Calculated properties

HSE06 run on BaMn2Sb2 [I4/mmm, No. 139] finished: calculated band gap = 0.8 eV; vs measured: band gap 0.41 eV (tetragonal ThCr2Si2-type, four-probe electrical resistivity)
HSE06 run on Li2W2O7 [I4/mmm] finished: calculated band gap = 2.4 eV; vs measured: Li2W2O7 (P-1): band gap 4.03 eV (powder, UV-Vis diffuse reflectance)
HSE06 run on Na4Te4Zr [Pnma, No. 62] finished: calculated band gap = 2.7 eV
HSE06 run on CdCs2Se4Zr [Fddd, No. 70] finished: calculated band gap = 3.3 eV
PBEsol+D3(BJ) run on Cd3SnSe3Te [P3m1] finished: calculated band gap = 0.6 eV
HSE06 run on 2H-tungsten disulfide finished: calculated band gap = 1.6 eV; vs measured: band gap 1.4 eV (indirect, bulk)
HSE06 run on K2Ni3Te4 [R-3m, No. 166] finished: calculated band gap = 1.1 eV
GW (G₀W₀@r2SCAN) run on RbSeO2F [Cc] finished: calculated band gap = 6.0 eV
HSE06 run on Cu2GeHgS4 [Pc, No. 7] finished: calculated band gap = 1.2 eV; vs measured: Cu2GeHgS4 (high-temperature orthorhombic, Pmn21): band gap 1.6 eV
HSE06 run on AcBiO6Ra2 [C2/m, No. 12] finished: calculated band gap = 3.4 eV
WC run on rock-salt zinc selenide finished: calculated band gap = 0.0 eV; vs measured: ZnSe (F-43m): band gap 2.58 eV (298 K, direct)
HSE06 run on AsCuNa2 [Cmcm, No. 63] finished: calculated band gap = 1.3 eV
HSE06 run on α-bismuth triborate [C2, No. 5] finished: calculated band gap = 5.1 eV; vs measured: band gap 4.55 eV (single crystal)
r²SCAN run on C54-titanium disilicide, (001) plane strained biaxially by +2% finished: calculated band gap = 0.0 eV; vs measured: unstrained TiSi2 (Fddd): band gap 0 eV (a metal, no gap)
r²SCAN run on Cl4SrZn [I4_1/a, No. 88] finished: calculated band gap = 5.2 eV
r²SCAN run on WAlN2 [P3m1] finished: calculated band gap = 0.0 eV
HSE06 run on B3LiS6Sr [Cc, No. 9] finished: calculated band gap = 3.9 eV
MS2 run on alpha-Sn [Fd-3m] finished: calculated band gap = 0.0 eV; vs measured: band gap 0.0 eV (α (gray tin), zero-gap)
PBE+D3 run on Al2GaSb3 [P3m1, No. 156] finished: calculated band gap = 0.5 eV
GGA-PBEsol run on Hf2NbSi4Zr [Pmmm, No. 47], with the lattice vectors of ZrNbMo2Si4 finished: calculated band gap = 0.0 eV
PBE0@PBE run on CaN2Sn [R-3m, No. 166] finished: calculated band gap = 1.9 eV
WC run on CoRuSi2 [P4/mmm, No. 123] finished: calculated band gap = 0.0 eV
HSE06 run on (100)-oriented ordered Ge0.4Si0.6 surface [C2/m, No. 12], H-terminated 9.8 Å slab finished: calculated band gap = 1.6 eV
HSE06 run on LiVO2 [C2/m] finished: calculated band gap = 2.4 eV